Calculated properties

Mn3MoS6(-213) surface (P-1); RPBE; DFT (RPBE) adsorption energy for H*: 0.12 eV
Y3Ir2PtIn2Sn (Amm2); r2SCAN; ε2 at 3 eV excluding the intraband (Drude) term: 14; ε2 at 5 eV excluding the intraband (Drude) term: 7.8
Nb6SnTi2 (C2/m); r2SCAN; volume-normalised absorption cross-section of a small spherical particle in water over 400–700 nm: 13 μm²/μm³; volume-normalised absorption cross-section of a small spherical particle in water over 700–1350 nm: 3.8 μm²/μm³
theta-Al2O3, aluminum vacancy; HSE06 (remark: the host may rearrange around v_Al(+1)); magnetic moment (q = +1): 2 μB
CN2OSr2 (R-3m), fluorine replacing oxygen; DD-RSH-CAM (remark: further charges may be stable); donor level (0/1+) above Ev: 5.45 eV; donor level (0/1+) below Ec: 0.95 eV; acceptor level (1−/0) above Ev: 6.01 eV; acceptor level (1−/0) below Ec: 0.38 eV
β-SrCN2 (R-3m), holes; HSE06 with spin–orbit coupling; peak τ-scaled power factor σS²/τ at 300 K: 13 ×10¹⁰ W/(m K² s); peak τ-scaled power factor σS²/τ at 600 K: 42 ×10¹⁰ W/(m K² s); peak τ-scaled power factor σS²/τ at 900 K: 68 ×10¹⁰ W/(m K² s)
MgZnSn (P63mc); AM05; electronic DOS in a window of about ±0.2 eV centered on the Fermi energy: 0.270 states/eV per atom
wurtzite AsGa, -1% biaxial strain in the (11-20) plane; r2SCAN; average volume per atom: 22.4 A^3/atom; vs observed: unstrained AsGa (F-43m): volume = 22.59 Å³/atom (diffraction)
BaF4Mn (Cmc21); HSE06 (remark: not the ground state; doubtful: two programs disagree under PBEsol); calculated electronic band gap: 4.33 eV
SnS2 (P21/c); HSE06+D3(BJ); lowest optical-branch frequency at the BZ center (negative for an imaginary mode): 38.07 cm^-1
Ba4Nb4O11 (Cmmm); r2SCAN; compression modulus: 161 GPa
Ga4PdPt2Sr (R-3m); r2SCAN; 4d orbital population per Pd atom (occupied states): 9.3; occupied Pd 4d band center relative to the Fermi level: -3.81 eV; 5d orbital population per Pt atom (occupied states): 9.0; occupied Pt 5d band center relative to the Fermi level: -3.76 eV; 4s orbital population per Ga atom (occupied states): 1.2; occupied Ga 4s band center relative to the Fermi level: -6.68 eV
AgBiP2Se6 (R3), wavelength: 2090; at 2090 nm, r2SCAN carried to HSE06's gap by Miller's rule; maximum phase-matched effective nonlinear coefficient at 2090 nm: 58.72 pm/V; d_eff²/n³ for phase-matched SHG at 2090 nm: 131.48 pm²/V²; powder SHG coefficient at 2090 nm: 44.91 pm/V; max. d_SHG (all polarizations parallel, λ = 2090 nm): 63.95 pm/V
AuB2Ti2 (Cmmm); r2SCAN; mean imaginary dielectric constant ε₂ due to interband transitions at wavelengths of 800 to 2500 nm: 25
Ba2MnSe3 (Pnma); r2SCAN+rVV10; compression modulus: 42 GPa
monoclinic KClO3 (P21/m); r2SCAN; stiffness matrix element C46: 1.9 GPa
Al7Ca2Cu2La (R-3m); r2SCAN; dNN(Cu–Al): 2.55 angstrom; minimum Al–Al interatomic distance: 2.75 angstrom; dNN(La–Cu): 3.22 angstrom; dNN(Ca–Al): 3.26 angstrom
In4MgPd2Y (Amm2); r2SCAN; dNN(Pd–In): 2.73 angstrom; dNN(Mg–Pd): 2.83 angstrom; dNN(Y–Pd): 2.90 angstrom
Cs2Hg3S4 (Ibam), holes; r2SCAN with spin–orbit coupling (remark: The holes are so heavy that they may hop rather than move in bands, which the calculation assumes); S at carrier concentration 1e+18 cm⁻³ and T = 300 K: 726 μV K⁻¹; S at carrier concentration 1e+19 cm⁻³ and T = 300 K: 528 μV K⁻¹; S at carrier concentration 1e+20 cm⁻³ and T = 300 K: 332 μV K⁻¹; S at carrier concentration 1e+21 cm⁻³ and T = 300 K: 151 μV K⁻¹
Sc3TiPt2 (P4/mmm); r2SCAN; average volume per atom: 18.7 A^3/atom
Cu3Mg9Sr (C2/m); r2SCAN; unscreened plasma frequency: 4.79 eV; rms band velocity at the Fermi level: 6.15 ×10⁵ m/s; figure of merit ρ0λ: 14.5 ×10⁻¹⁶ Ω m²; ħω_p,min: 4.44 eV; Drude plasma energy (maximum over directions): 5.13 eV; resistivity × MFP along the best axis: 13.2 ×10⁻¹⁶ Ω m²
B2BaSe5Sr (P1), on the lattice of BaSrB2S5; r2SCAN (remark: without LO-TO splitting); highest phonon wavenumber at q = 0 (without LO–TO splitting): 822 cm^-1
Ba2CuO4 (I4/mmm); r2SCAN; lightness in the CIE L*a*b* color space: 69; colour parameter a*: 2; CIE b*: -2; C* (CIELAB color): 3
CaNiIn2 (Cmcm), (001) surface, 7.5 Å film; HSE06; calculated electronic band gap: 0.00 eV